Calculated properties

La₆PSe₂S₃ (C2/m)
functional: r2SCAN+rVV10
shear modulus μ: 43.1 GPa
Young's modulus (Y): 110 GPa
Poisson's ratio: 0.28
theoretical density: 5.83 g cm⁻³
incompressibility K: 81.6 GPa
elastic anisotropy (universal index): 2.0

NaBiTe₂ (R3̄m)
functional: r2SCAN+rVV10
shear modulus μ: 19 GPa
Young's modulus (Y): 48 GPa

YScRuIr (F4̄3m)
functional: DFT-r2SCAN
shear modulus μ: 66.1 GPa
Young's modulus (Y): 172 GPa
Poisson's ratio: 0.30
theoretical density: 9.85 g cm⁻³
incompressibility K: 147 GPa
elastic anisotropy (universal index): 0.10

Ta₄ZnB (P4/mcc)
functional: DFT-PBEsol
shear modulus μ: 126 GPa
Young's modulus (Y): 317 GPa

thorium orthogermanate (I4₁/a)
functional: DFT-r2SCAN
shear modulus μ: 71 GPa
Young's modulus (Y): 189 GPa

Ca₄InSnN₂ (Amm2)
functional: DFT-r2SCAN
shear modulus μ: 37.0 GPa
Young's modulus (Y): 90.0 GPa
Poisson's ratio: 0.21
theoretical density: 4.03 g cm⁻³
incompressibility K: 51.8 GPa
elastic anisotropy (universal index): 0.41

Y₂PdZn (P4/mmm)
functional: DFT-r2SCAN
shear modulus μ: 35.2 GPa
Young's modulus (Y): 92.2 GPa
Poisson's ratio: 0.31
theoretical density: 6.62 g cm⁻³
incompressibility K: 80.1 GPa
elastic anisotropy (universal index): 0.04

Pd₂PtSn (P4/mmm)
functional: DFT-r2SCAN
shear modulus μ: 65.9 GPa
Young's modulus (Y): 177 GPa
Poisson's ratio: 0.34
theoretical density: 13.6 g cm⁻³
incompressibility K: 184 GPa
elastic anisotropy (universal index): 0.36

Nb2V3Ni (P63/mmc)
functional: DFT-r2SCAN
shear modulus μ: 77.1 GPa
Young's modulus (Y): 205 GPa
Poisson's ratio: 0.33
theoretical density: 7.60 g cm⁻³
incompressibility K: 202 GPa
elastic anisotropy (universal index): 0.10

Cs₂TlNd₃Te₆ (C2/m)
functional: r2SCAN+rVV10
shear modulus μ: 17 GPa
Young's modulus (Y): 44 GPa

Ta2SiC (P63/mmc)
functional: DFT-r2SCAN
shear modulus μ: 121 GPa
Young's modulus (Y): 310 GPa
Poisson's ratio: 0.28
theoretical density: 12.2 g cm⁻³
incompressibility K: 235 GPa
elastic anisotropy (universal index): 1.3

SrCu₉Al₄ (I4/mcm)
functional: DFT-r2SCAN
shear modulus μ: 41 GPa
Young's modulus (Y): 109 GPa

Sc₃Cu₂Zn (P4/mmm)
functional: DFT-r2SCAN
shear modulus μ: 45.9 GPa
Young's modulus (Y): 118 GPa
Poisson's ratio: 0.28
theoretical density: 5.19 g cm⁻³
incompressibility K: 90.9 GPa
elastic anisotropy (universal index): 0.60

AgC2S2O6F6 (P-1)
functional: r2SCAN+rVV10
shear modulus μ: 7.1 GPa
Young's modulus (Y): 18.8 GPa
Poisson's ratio: 0.32
theoretical density: 3.02 g cm⁻³
incompressibility K: 16.7 GPa
elastic anisotropy (universal index): 3.4

NbPd₂Cu (I4/mmm)
functional: DFT-r2SCAN
shear modulus μ: 69.1 GPa
Young's modulus (Y): 186 GPa
Poisson's ratio: 0.35
theoretical density: 10.5 g cm⁻³
incompressibility K: 204 GPa

Ag₃AuTe₂ (P1̄)
functional: r2SCAN+rVV10
shear modulus μ: 13.3 GPa
Young's modulus (Y): 35.2 GPa
Poisson's ratio: 0.33
theoretical density: 9.24 g cm⁻³
incompressibility K: 22.3 GPa
elastic anisotropy (universal index): 4.9
lab value: Ag3AuTe2 (cubic petzite, I4132): bulk modulus 52 GPa (powder, high-pressure XRD); Ag3AuTe2 (petzite, I4132): density 9.214 g/cm³ (298 K, X-ray density)